Computed values

r²SCAN gives orthorhombic BaCu₂O₂ (space group C222) a calculated band-gap energy of 1.37 eV.
r2SCAN+rVV10 predicts that rhombohedral H₄Na₂O₅Zr₃ (space group R3m) has a calculated band-gap energy of 1.98 eV.
AM05 gives zincblende zinc telluride a calculated band-gap energy of 1.31 eV. As measured, it has a band gap of 2.26 eV.
r²SCAN predicts that tetragonal BaCoS₂ has a calculated band-gap energy of 0.00 eV.
DD-r2SCANH with spin-orbit coupling gives Bi2CdS4 (space group Fd-3m) a calculated band-gap energy of 1.58 eV.
GGA-PBEsol predicts that orthorhombic BGeMn₂ (space group Pmn2₁) has a calculated band-gap energy of 0.00 eV.
r²SCAN gives monoclinic Be₂F₅K (space group C2) a calculated band-gap energy of 8.34 eV.
HSE gives rhombohedral Ca₂P₂Se₆ (space group R3̄) a calculated band-gap energy of 3.25 eV.
DD-r2SCANH with spin-orbit coupling gives tetragonal ThGeO₄ (thorium germanate) (space group I4₁/amd) a calculated band-gap energy of 7.04 eV.
GGA-PBEsol gives cubic spinel zinc indium sulfide a calculated band-gap energy of 1.27 eV. When it is measured, the band gap is 2.0 eV (powder, UV-vis absorption edge).
HSE predicts that CsNiCl3-type cesium cadmium bromide has a calculated band-gap energy of 4.14 eV. In experiments on CsCdBr3 (P63/mmc), the optical gap is 4.1 eV (experimental value quoted from earlier work).
GGA-PBE gives hexagonal CoCuLa (space group P6̄m2) a calculated band-gap energy of 0.00 eV.
HSE06@PBE gives rhombohedral MgO₆Zn₅ (space group R3) (under 6 GPa pressure) a calculated band-gap energy of 3.00 eV.
HSE gives 2H-LiTaS2 (space group P63/mmc) a calculated band-gap energy of 1.26 eV.
GGA-PBE gives Ta3BAs2 (space group P63/mmc) a calculated band-gap energy of 0.00 eV.
GGA-PBE predicts that ZB gallium arsenide has a calculated band-gap energy of 0.49 eV. As measured, it has a band gap of 1.42 eV (300 K, bulk).
HSE06@PBE gives a slab model of the (112̄0) surface of ordered Ba₀.₅Sr₀.₅O (~8 Å thick ({110} of the parent cubic lattice), outermost Ba replaced by Ca) a calculated band-gap energy of 3.27 eV.
HSE predicts that CsNa2BN2 (space group I4/mmm) has a calculated band-gap energy of 3.57 eV.
HSE06@PBE gives wurtzite CdSe (space group P63mc) (+1% uniaxial strain along [0001], other dimensions held) a calculated band-gap energy of 1.26 eV. Measurements on unstrained CdSe (P63mc) find a band gap of 1.7 eV (300 K).
GLLB-SC predicts that rock-salt SrSe (space group Fm-3m) has a calculated band-gap energy of 4.29 eV. In experiments on it, the band gap is 3.81 eV (NaCl type, single crystal, 2 K, indirect, X conduction band to Gamma valence band).
DD-r2SCANH with spin-orbit coupling predicts that tetragonal BiCaRb (space group P4/nmm) has a calculated band-gap energy of 1.70 eV.
HSE predicts that AsTeBr (space group P3m1) has a calculated band-gap energy of 1.44 eV.
r2SCAN+rVV10 gives tetragonal PbRb (space group I4₁/acd) (non-spin-polarized) a calculated band-gap energy of 0.74 eV.
PBE0@PBE gives wurtz-stannite CdLi₂S₄Sn ((001) biaxial strain, ε = +3.6%) a calculated band-gap energy of 3.39 eV. In the lab, unstrained CdLi2S4Sn (Pmn21) shows a band gap of 3.26 eV (powder, diffuse reflectance).